Calculated properties

| Compound | Symmetry | Case | Functional | Remark | Energy of formation [eV/atom] | experimental value |
|---|---|---|---|---|---|---|
| tetragonal Pb3Ga2O6 | I4/mmm, no. 139 | - | DFT (LDA) | - | -1.5 | - |
| orthorhombic Cs2HgS2 | Pbam, no. 55 | - | r2SCAN+rVV10 | - | -1.0 | - |
| monoclinic Mn3Be2Si4 | C2/c, no. 15 | - | DFT-r2SCAN | - | -0.2 | - |
| Ta3Ti3WIr5 | Cmm2 | 1 + 1 superlattice | PBEsol+SOC | doubtful: it includes the strain energy of another functional's geometry | -0.6 | - |
| orthorhombic Ca3Ni3Si2 | Pnma, no. 62 | - | DFT-r2SCAN | - | -0.5 | - |
| Hf2InN | P63/mmc | - | TPSS | doubtful: it includes the strain energy of another functional's geometry | -1.1 | - |
| orthorhombic SnCd3SeTe3 | Amm2, no. 38 | - | DFT-PBEsol | - | -0.3 | - |
| cubic AgCr2S4 | Fd-3m, no. 227 | - | DFT-r2SCAN | - | -0.8 | - |
| triclinic C7H9FN2O2 | P-1, no. 2 | - | r2SCAN+rVV10 | - | -0.4 | - |
| rhombohedral CsBrO3 | R3m, no. 160 | - | DFT-r2SCAN | - | -0.7 | formation enthalpy -376 kJ/mol (298.15 K, National Bureau of Standards evaluation of thermochemical measurements) |
| orthorhombic CaAg2 | Imma, no. 74 | - | r2SCAN+D3(BJ) | doubtful: it includes the strain energy of another functional's geometry | -0.3 | formation enthalpy -72 kJ/mol, or -0.25 eV per atom (by solution calorimetry) |
| monoclinic Sc5O | C2/c, no. 15 | - | DFT-r2SCAN | - | -1.0 | - |